We ran r²SCAN+U on NiTe6O13 (R-3) (at 300 K) and found that its κ_lat is 1.7 W/(m K), its monoisotopic lattice thermal conductivity is 1.7 W/(m K), its polycrystalline lattice thermal conductivity (100 nm grain size) is 1.3 W/(m K), its thermal diffusivity of the lattice is 0.75 mm²/s, its CV per unit volume is 2.30 MJ/(m³ K) and its specific-heat-weighted anharmonic phonon linewidth in percent of frequency is 3.3.
When ordered Ga1.5Al0.5O3 (P-1) (T = 300 K) is calculated with r2SCAN meta-GGA, the κ_lat is 16 W/(m K), the monoisotopic lattice thermal conductivity is 16 W/(m K), the polycrystalline lattice thermal conductivity (100 nm grain size) is 8.0 W/(m K), the thermal diffusivity of the lattice is 5.5 mm²/s, the CV per unit volume is 2.89 MJ/(m³ K) and the specific-heat-weighted anharmonic phonon linewidth in percent of frequency is 1.1.
We ran r2SCAN meta-GGA on BeCdSi2As4 (I-4) (T = 300 K) and found that its lattice thermal conductivity along the a axis is 18 W/(m K), its LTC along the b-axis is 18 W/(m K) and its κph ∥ c is 14 W/(m K).
We ran r2SCAN meta-GGA on Ho2Te4O11 (C2/c) (T = 300 K) and found that its κ_lat is 2.5 W/(m K), its monoisotopic lattice thermal conductivity is 2.5 W/(m K), its polycrystalline lattice thermal conductivity (100 nm grain size) is 1.8 W/(m K), its thermal diffusivity of the lattice is 1.1 mm²/s, its CV per unit volume is 2.28 MJ/(m³ K) and its specific-heat-weighted anharmonic phonon linewidth in percent of frequency is 2.4.
When MgAs2O6 (P-31m) (at 600 K) is calculated with r2SCAN meta-GGA, the lattice thermal conductivity along the a axis is 11 W/(m K), the LTC along the b-axis is 11 W/(m K) and the κph ∥ c is 4.4 W/(m K).
When Na2PdO3 (C2/m) (T = 600 K) is calculated with r2SCAN meta-GGA, the lattice thermal conductivity along the a axis is 6.7 W/(m K), the LTC along the b-axis is 5.7 W/(m K) and the κph ∥ c is 3.5 W/(m K).
When Cu2CdSiSe2S2 (C2) (T = 300 K) is calculated with r2SCAN meta-GGA, the lattice thermal conductivity along the a axis is 3.0 W/(m K), the LTC along the b-axis is 3.3 W/(m K) and the κph ∥ c is 3.5 W/(m K).
We ran r2SCAN meta-GGA on Sr2SnN2 (Cmce) (T = 300 K) (remark: metallic, and in good metals electrons carry most of the heat; the lattice part leaves out scattering by electrons, so may be too high) and found that its κ_lat is 3.7 W/(m K), its monoisotopic lattice thermal conductivity is 3.7 W/(m K), its polycrystalline lattice thermal conductivity (100 nm grain size) is 2.5 W/(m K), its thermal diffusivity of the lattice is 2.0 mm²/s, its CV per unit volume is 1.81 MJ/(m³ K) and its specific-heat-weighted anharmonic phonon linewidth in percent of frequency is 1.9.
We ran r2SCAN meta-GGA on Rb2Ti(IO3)6 (R-3) (T = 600 K) and found that its κ_lat is 0.91 W/(m K), its monoisotopic lattice thermal conductivity is 0.92 W/(m K), its polycrystalline lattice thermal conductivity (100 nm grain size) is 0.88 W/(m K), its thermal diffusivity of the lattice is 0.38 mm²/s, its CV per unit volume is 2.38 MJ/(m³ K) and its specific-heat-weighted anharmonic phonon linewidth in percent of frequency is 7.3.
When SrV2O6 (Pnma) (at 300 K) is calculated with r2SCAN meta-GGA, the κ_lat is 3.5 W/(m K), the monoisotopic lattice thermal conductivity is 3.5 W/(m K), the polycrystalline lattice thermal conductivity (100 nm grain size) is 2.9 W/(m K), the thermal diffusivity of the lattice is 1.4 mm²/s, the CV per unit volume is 2.45 MJ/(m³ K) and the specific-heat-weighted anharmonic phonon linewidth in percent of frequency is 2.3.
In experiments on SnS (Pnma), the thermal conductivity is 2.42 W/(m K) (single crystal, 300 K, light flash and DSC) and the thermal conductivity is 1.918 W/(m K) (polycrystal, 99% dense, 323 K, total conductivity from thermal diffusivity). When α-tin monosulfide (T = 300 K) is calculated with r²SCAN+rVV10, the lattice thermal conductivity along the a axis is 1.4 W/(m K), the LTC along the b-axis is 4.2 W/(m K) and the κph ∥ c is 1.8 W/(m K).
We ran r2SCAN meta-GGA on Mg2TaN3 (C2/c) (at 600 K) and found that its lattice thermal conductivity along the a axis is 12 W/(m K), its LTC along the b-axis is 6.7 W/(m K) and its κph ∥ c is 13 W/(m K).
We ran r2SCAN meta-GGA on SrGeRuO5 (C2/c) (T = 600 K) and found that its κ_lat is 2.8 W/(m K), its monoisotopic lattice thermal conductivity is 2.9 W/(m K), its polycrystalline lattice thermal conductivity (100 nm grain size) is 2.4 W/(m K), its thermal diffusivity of the lattice is 0.96 mm²/s, its CV per unit volume is 2.97 MJ/(m³ K) and its specific-heat-weighted anharmonic phonon linewidth in percent of frequency is 4.1.
We ran r²SCAN+U+rVV10 on Mn5O9F (P1) (T = 600 K) and found that its κ_lat is 16 W/(m K), its monoisotopic lattice thermal conductivity is 16 W/(m K), its polycrystalline lattice thermal conductivity (100 nm grain size) is 11 W/(m K), its thermal diffusivity of the lattice is 4.4 mm²/s, its CV per unit volume is 3.52 MJ/(m³ K) and its specific-heat-weighted anharmonic phonon linewidth in percent of frequency is 1.4.
When SrZnCr2O8 (R-3) (T = 300 K) is calculated with r2SCAN meta-GGA, the κ_lat is 1.3 W/(m K), the monoisotopic lattice thermal conductivity is 1.3 W/(m K), the polycrystalline lattice thermal conductivity (100 nm grain size) is 1.2 W/(m K), the thermal diffusivity of the lattice is 0.51 mm²/s, the CV per unit volume is 2.45 MJ/(m³ K) and the specific-heat-weighted anharmonic phonon linewidth in percent of frequency is 6.1.
We ran r2SCAN meta-GGA on Gd6BiO12 (R-3) (T = 300 K) (remark: metallic, and in good metals electrons carry most of the heat; the lattice part leaves out scattering by electrons, so may be too high) and found that its lattice thermal conductivity along the a axis is 5.3 W/(m K), its LTC along the b-axis is 5.3 W/(m K) and its κph ∥ c is 6.0 W/(m K).